Simulation summary

NiRh5Ga6 [C2/m] was studied in r2SCAN, where its energy above hull (E_hull) equals 27 meV per atom, its E_coh per atom equals 4.72 eV per atom, its N(E_F) equals 0.29 per eV per atom, its γ_band equals 8.3 mJ/(mol K²) and its density ρ equals 10.29 g/cm3. Nb12PtZn3 [No. 47] was studied in r2SCAN, where its energy above hull (E_hull) equals 50 meV per atom, its E_coh per atom equals 5.60 eV per atom, its N(E_F) equals 0.98 per eV per atom, its γ_band equals 37.0 mJ/(mol K²), its density ρ equals 9.13 g/cm3 and its formation energy E_f calculated with spin–orbit coupling (SOC) equals -0.150 eV per atom. Within r2SCAN, NiPdGe2 [No. 26] is found to have an energy above hull (E_hull) of 12 meV per atom, an E_coh per atom of 4.46 eV per atom, a N(E_F) of 0.27 per eV per atom, a γ_band of 2.60 mJ/(mol K²) and a density ρ of 8.76 g/cm3. La2Ir4AuSb3 [No. 115] was studied in r2SCAN, where its energy above hull (E_hull) equals 64 meV per atom, its E_coh per atom equals 5.40 eV per atom, its N(E_F) equals 0.31 per eV per atom, its γ_band equals 7.4 mJ/(mol K²), its density ρ equals 12.49 g/cm3 and its formation energy E_f calculated with spin–orbit coupling (SOC) equals -0.645 eV per atom. Yb2Ni12As7 [No. 174] was studied in r2SCAN, where its energy above hull (E_hull) equals 0.0 meV per atom, its E_coh per atom equals 4.33 eV per atom, its N(E_F) equals 0.78 per eV per atom, its γ_band equals 38.9 mJ/(mol K²), its density ρ equals 9.23 g/cm3 and its formation energy E_f calculated with spin–orbit coupling (SOC) equals -0.529 eV per atom. Experiment gives Yb2Ni12As7 (P-6) a Sommerfeld coefficient of 74.8 mJ/(mol K²) (at low temperatures, by relaxation calorimetry, on a single crystal). Within r2SCAN, V2MoMn [No. 225] is found to have an energy above hull (E_hull) of 27 meV per atom, an E_coh per atom of 4.70 eV per atom, a N(E_F) of 0.48 per eV per atom, a γ_band of 4.48 mJ/(mol K²) and a density ρ of 7.68 g/cm3. Within r2SCAN, MgCo2In5 [No. 84] is found to have an energy above hull (E_hull) of 0.0 meV per atom, an E_coh per atom of 2.95 eV per atom, a N(E_F) of 0.12 per eV per atom, a γ_band of 2.24 mJ/(mol K²) and a density ρ of 7.39 g/cm3. Lu2Ni12As7 [No. 174] was studied in r2SCAN, where its energy above hull (E_hull) equals 0.0 meV per atom, its E_coh per atom equals 4.55 eV per atom, its N(E_F) equals 0.52 per eV per atom, its γ_band equals 25.8 mJ/(mol K²) and its density ρ equals 9.35 g/cm3.